{"formula": "B1 TaC", "case": "+3% uniaxial strain along [111]", "xc": "DFT-r2SCAN", "lattice constant a [Å]": 4.485, "density [g/cm³]": 14.22, "mean distance to the nearest neighbour [Å]": 2.242, "shortest distance from C to its first shell of neighbours [Å]": 2.242, "longest distance from C to its first shell of neighbours [Å]": 2.242, "mean transverse strain [%]": -0.780, "expt.": "unstrained TaC (Fm-3m): density = 14.48 g/cm³ (theoretical density); unstrained TaC (NaCl type, Fm-3m): a = 4.454 Å (powder, 300 K, X-ray diffraction)"}
{"formula": "In6S7", "sg": "P21/m", "case": "+1.5% biaxial strain in the (001) plane", "xc": "DFT-r2SCAN", "lattice constant a [Å]": 9.307, "lattice constant b [Å]": 3.967, "lattice constant c [Å]": 17.13, "density [g/cm³]": 4.908, "mean distance to the nearest neighbour [Å]": 2.604, "shortest distance from In to its first shell of neighbours [Å]": 2.522, "expt.": "In6S7 (P21/m): a = 9.088 Å (on the paper's own axes)"}
{"formula": "trigonal In2AlPAs2", "sg": "P3m1, no. 156", "case": "at 3 GPa", "xc": "DFT-HSE06", "lattice constant a [Å]": 4.104, "lattice constant c [Å]": 20.19, "density [g/cm³]": 4.932, "mean distance to the nearest neighbour [Å]": 2.482, "shortest distance from Al to its first shell of neighbours [Å]": 2.416, "longest distance from Al to its first shell of neighbours [Å]": 2.478}
{"formula": "Pt6Ni5Al", "sg": "C2/m", "xc": "DFT-PBEsol", "lattice constant a [Å]": 12.94, "lattice constant b [Å]": 5.411, "lattice constant c [Å]": 4.472, "density [g/cm³]": 15.85, "mean distance to the nearest neighbour [Å]": 2.603, "β of the conventional cell [°]": 93.95}
{"formula": "PbCl2-type CaF2", "xc": "DFT-r2SCAN", "lattice constant a [Å]": 5.937, "lattice constant b [Å]": 3.564, "lattice constant c [Å]": 6.996, "density [g/cm³]": 3.503, "mean distance to the nearest neighbour [Å]": 2.318, "expt.": "a = 6.018, b = 3.614, c = 7.023 Å (single crystal, single-crystal X-ray diffraction, on the paper's own axes); CaF2 (CaF2 type, Fm-3m): density = 3.18 g/cm³"}
{"formula": "B1 BaSe", "xc": "SCAN", "lattice constant a [Å]": 6.637, "expt.": "a = 6.59 Å (powder, X-ray diffraction)"}
{"formula": "TiNi3Ge2", "sg": "P63/mmc", "case": "-0.8% uniaxial strain along [0001]", "xc": "DFT-r2SCAN", "lattice constant a [Å]": 4.012, "lattice constant c [Å]": 10.77, "density [g/cm³]": 8.163, "mean distance to the nearest neighbour [Å]": 2.427, "shortest distance from Ti to its first shell of neighbours [Å]": 2.656, "longest distance from Ti to its first shell of neighbours [Å]": 2.815}
{"formula": "ScZr2PdCu2Al3", "sg": "Amm2", "xc": "DFT-r2SCAN", "lattice constant a [Å]": 4.060, "lattice constant b [Å]": 11.35, "lattice constant c [Å]": 6.609, "density [g/cm³]": 5.909, "mean distance to the nearest neighbour [Å]": 2.608}
{"formula": "ordered Hf0.5Zr0.5STe", "case": "two-dimensional crystal, +0.5% uniaxial strain in its plane, at right angles to a shortest lattice vector", "xc": "DFT-r2SCAN", "lattice constant a [Å]": 3.808, "lattice constant b [Å]": 6.632, "mean distance to the nearest neighbour [Å]": 2.659, "height between the outermost atoms [Å]": 3.748, "shortest distance from S to its first shell of neighbours [Å]": 2.535, "longest distance from S to its first shell of neighbours [Å]": 2.586}
{"formula": "tetragonal PtPd6Au", "sg": "P4/mmm, no. 123", "xc": "DFT-r2SCAN", "lattice constant a [Å]": 3.940, "lattice constant c [Å]": 7.863}
{"formula": "Nb11Os", "sg": "Immm", "case": "at 6 GPa", "xc": "DFT-r2SCAN", "lattice constant a [Å]": 4.591, "lattice constant b [Å]": 6.499, "lattice constant c [Å]": 13.71, "density [g/cm³]": 9.843, "mean distance to the nearest neighbour [Å]": 2.777, "shortest distance from Os to its first shell of neighbours [Å]": 2.761}
{"formula": "monoclinic ordered Sn0.75Ge0.25Se", "sg": "Cm, no. 8", "case": "at 1 GPa", "xc": "DFT-PBEsol", "lattice constant a [Å]": 15.49, "lattice constant b [Å]": 3.797, "lattice constant c [Å]": 10.99, "density [g/cm³]": 5.350, "mean distance to the nearest neighbour [Å]": 2.651, "shortest distance from Se to its first shell of neighbours [Å]": 2.550}
{"formula": "tetragonal V4NbC4", "sg": "I4/m, no. 87", "xc": "DFT-r2SCAN", "lattice constant a [Å]": 6.726, "lattice constant c [Å]": 4.111, "density [g/cm³]": 6.156, "mean distance to the nearest neighbour [Å]": 1.983}
{"formula": "Al5P3As2", "sg": "R3m", "case": "+1.2% biaxial strain in the (0001) plane", "xc": "DFT-r2SCAN", "lattice constant a [Å]": 3.974, "lattice constant c [Å]": 47.81, "density [g/cm³]": 2.878, "mean distance to the nearest neighbour [Å]": 2.394, "shortest distance from As to its first shell of neighbours [Å]": 2.443, "longest distance from As to its first shell of neighbours [Å]": 2.456}
{"formula": "tetragonal HfMn2Zn3", "sg": "P4/mmm, no. 123", "xc": "DFT-PBEsol", "lattice constant a [Å]": 3.045, "lattice constant c [Å]": 9.344, "density [g/cm³]": 9.288, "mean distance to the nearest neighbour [Å]": 2.618}
{"formula": "Fe2CoPtNi2", "sg": "P4mm", "case": "-2.4% biaxial strain in the (110) plane", "xc": "DFT-r2SCAN", "lattice constant a [Å]": 2.613, "lattice constant c [Å]": 10.44, "density [g/cm³]": 11.28, "mean distance to the nearest neighbour [Å]": 2.466, "shortest distance from Fe to its first shell of neighbours [Å]": 2.439, "longest distance from Fe to its first shell of neighbours [Å]": 2.613}